Ca2Y3Se6 [C2/m] / r²SCAN+rVV10 / light transmittance τv of a 10 nm layer 91 % / width of the energy range where the principal components of Re ε differ in sign 0.02 eV / mean imaginary part of the interband dielectric function from 800 to 2500 nm 0.05
GaTiTe [P4/nmm] / DFT (r2SCAN) / E_form -0.5 eV/atom
VRuRhZn [F-43m] / DFT (r2SCAN) / vanadium 3d density of states at the Fermi energy per eV per vanadium atom 0.29 / ruthenium 4d density of states at the Fermi energy per eV per ruthenium atom 0.085 / rhodium 4d density of states at the Fermi energy per eV per rhodium atom 0.090 / zinc 3d density of states at the Fermi energy per eV per zinc atom 0.005
Sr3Mg2Ag4 intermetallic [C2/m] / DFT (r2SCAN) / bulk modulus B 36 GPa
AgAsO3 [C2/c] / DFT (r2SCAN) / cell volume per atom 14 Å³ per atom; vs expt.: AgAsO3 (Pca21): volume = 13.57 Å³/atom (diffraction)
corundum-type gallium(III) oxide, -3.6% biaxial (10-10) strain at constant perpendicular cell length / DFT (r2SCAN) / lowest optical-branch frequency at the BZ center (negative for an imaginary mode) 179.2 1/cm / average ε∞ 3.838 / polarization-averaged long-wavelength refractive index 1.959; vs expt.: Ga2O3 (R-3c): refractive index = 2.01 (film, 269 nm, at 633 nm, spectroscopic ellipsometry); unstrained Ga2O3 (α, corundum, R-3c): electronic permittivity = 3.69
Ca2Bi2O2Se3 [C2/m] / DFT (r2SCAN) / VB1–VB2 splitting 1.31 eV
hafnium gallium antimonide Hf2GaSb3 [P-4m2], pressure: 4.5 GPa / TPSS / theoretical bandgap 0.0 eV
chromium tin telluride CrSnTe3 [R-3] / r²SCAN+rVV10 / total magnetic moment per atom 0.5 μB/atom
Sc2S2Se [R-3m] / DFT (LDA) / hole effective mass (harmonic mean over directions) 0.348 m0 / GH 22.16 GPa / VRH Young's modulus 56.06 GPa / single-crystal elastic constant C11 118.2 GPa / single-crystal elastic constant C12 30.77 GPa
cesium trifluoromethoxide [P2_1/c], holes / HSE06+SOC (remark: The holes are so heavy that they may hop rather than move in bands, which the calculation assumes) / maximum power factor divided by relaxation time at room temperature 2.2 ×10¹⁰ W/(m K² s) / maximum power factor divided by relaxation time at 600 K 2.0 ×10¹⁰ W/(m K² s) / maximum power factor divided by relaxation time at 900 K 1.7 ×10¹⁰ W/(m K² s)
lanthanum ruthenium rhodium arsenide La2RuRh3As4 [P-4m2] / DFT (r2SCAN) / Vzz(La) 0.41 ×10²¹ V/m² / (Vxx − Vyy)/Vzz at the La site 0.87 / La quadrupolar coupling magnitude 2.03 MHz / highest nuclear quadrupole resonance frequency of lanthanum 0.399 MHz / Vzz(Ru) -5.64 ×10²¹ V/m² / (Vxx − Vyy)/Vzz at the Ru site 0.00
strontium tin telluride Sr4SnTe5 [I4/mmm], holes / HSE06+SOC / Seebeck coefficient S at T = 900 K and doping concentration 1e+18 cm⁻³ 520 μV K⁻¹ / Seebeck coefficient S at T = 900 K and doping concentration 1e+19 cm⁻³ 329 μV K⁻¹ / Seebeck coefficient S at T = 900 K and doping concentration 1e+20 cm⁻³ 160 μV K⁻¹ / Seebeck coefficient S at T = 900 K and doping concentration 1e+21 cm⁻³ 67 μV K⁻¹
strontium calcium protactinium phosphide Sr3CaPa2P6 [C2/m] / r²SCAN+rVV10 / electron effective mass at 2° from [101] 0.50 m0 / electron effective mass along b 0.66 m0 / electron effective mass at 2° from [10−1] 1.4 m0
La6RuIr2Pt intermetallic [R3] / DFT (r2SCAN) / Fermi-level DOS including spin-orbit effects 0.45 per eV per atom / E_coh with spin-orbit coupling 5.37 eV/atom
cesium lead iodide Cs2PbI4 [C2/m] / r²SCAN+SOC / Eg (r2SCAN+SOC) 2.17 eV
triclinic rubidium niobate / DFT (r2SCAN) / E_form -2.7 eV/atom
potassium copper arsenide KCu4As2 [R-3m] / DFT (r2SCAN) / bulk modulus B 61 GPa
GaGeSe3 [P-31m] / r²SCAN+rVV10 / average frequency weighted by the Ga partial VDOS 127 1/cm / average frequency weighted by the Ge partial VDOS 209 1/cm / average frequency weighted by the Se partial VDOS 143 1/cm
lithium copper platinum oxide LiCuPtO4 [Imma] / r²SCAN+U / Cu 3d orbital occupancy per atom 9.2 / mean energy of the filled copper 3d states measured from the Fermi level -3.84 eV / Pt 5d orbital occupancy per atom 7.4 / mean energy of the filled platinum 5d states measured from the Fermi level -4.27 eV / O 2p orbital occupancy per atom 4.9 / mean energy of the filled oxygen 2p states measured from the Fermi level -3.68 eV
Fe4Ir intermetallic [I4/m], (110)-oriented surface, 13.7 Å thick / TM / near-Fermi-level density of states (DOS, window half-width ≈ 0.2 eV) 0.949 states/eV per atom / electron spin polarization in an energy window around EF -2.39 % / highest spin magnetic moment among all atomic sites 2.992 μ_B
Sr2(CN2)Cl2 [C2/m], La on Sr's site / r²SCAN with HSE06 band edges / emission linewidth at room temperature for hole capture by the -1 charge state 0.79 eV
P-6m2 MoP(0001) on P4/nmm NdSF(001) / r²SCAN+rVV10 with HSE06 band edges (remark: this method failed a lab check: a barrier's change between two metals on one substrate; 4f levels left out) / Schottky barrier to the conduction band -0.19 eV / Schottky barrier to the valence band 2.24 eV
sodium lutetium chloride NaLuCl4 [Pbcn] / r²SCAN and r²SCAN+rVV10 / maximum polar LO phonon wavenumber 305 1/cm
K2GeAs2 [Ibam], point defect Va_Ge / r²SCAN+rVV10 with HSE06 band edges / 0–0 transition energy for electron capture starting from charge state +1 1.23 eV / Franck–Condon relaxation energy on electron trapping by the +1 charge state 0.43 eV / ⟨ħω⟩ (e⁻ capture, initial q = +1) 18 meV / lower bound on the Huang–Rhys factor S for electron capture in charge state +1 23.6 / classical nonradiative multiphonon (NMP) barrier for electron capture in charge state +1 0.37 eV / Eem (radiative e⁻ capture, initial charge +1) 0.80 eV
sodium lithium lead oxide Na3LiPb2O6 [C2/m], T = 300 K / DFT (r2SCAN) / lattice thermal conductivity (kL) 2.4 W/m·K / kL (no isotope scattering) 2.4 W/m·K / κ_lat (grain size 100 nm) 1.8 W/m·K / lattice thermal diffusivity αL 0.84 mm²/s / heat capacity at constant volume (Cv) 2.81 MJ/(m³ K) / heat-capacity-weighted relative anharmonic linewidth (% of phonon frequency) 7.4
nickel scandium fluoride NiScF5 [C2/c], T = 300 K / r²SCAN+U / lattice thermal conductivity (kL) 3.8 W/m·K / kL (no isotope scattering) 3.8 W/m·K / κ_lat (grain size 100 nm) 3.4 W/m·K / lattice thermal diffusivity αL 1.4 mm²/s / heat capacity at constant volume (Cv) 2.71 MJ/(m³ K) / heat-capacity-weighted relative anharmonic linewidth (% of phonon frequency) 4.6
AgPbSn2Bi2 intermetallic [P4bm], ISPIN = 1 / r²SCAN+rVV10 / mass density 9.43 g/cm³ / cohesive energy per atom 2.96 eV/atom / DOS at the Fermi level 0.442 per eV per atom
Hf2Co3Ru intermetallic [P6_3/mmc] / DFT (r2SCAN) / Co quadrupolar coupling magnitude 9.11 MHz / highest nuclear quadrupole resonance frequency of cobalt 1.94 MHz / Vzz(Ru) -4.08 ×10²¹ V/m² / (Vxx − Vyy)/Vzz at the Ru site 0.00 / Ru quadrupolar coupling magnitude 45.3 MHz / highest nuclear quadrupole resonance frequency of ruthenium 13.6 MHz
Cs3Pr2YSe6 [C2/m] / r²SCAN+rVV10 (remark: 4f levels left out) / convex hull distance ΔE_hull 5 meV/atom / mass density 5.09 g/cm³
VRu2Si [Fm-3m] / HSEsol (remark: not the ground state) / theoretical bandgap 0.0 eV
ZnInPS [R3m], holes / r²SCAN+SOC / maximum power factor divided by relaxation time at room temperature 9.7 ×10¹⁰ W/(m K² s) / maximum power factor divided by relaxation time at 600 K 27 ×10¹⁰ W/(m K² s) / maximum power factor divided by relaxation time at 900 K 44 ×10¹⁰ W/(m K² s)